First-principles data

[revPBE] Heusler Ni2NbAl: cell length a = 6.024 Å; vs observed: a = 5.97 Å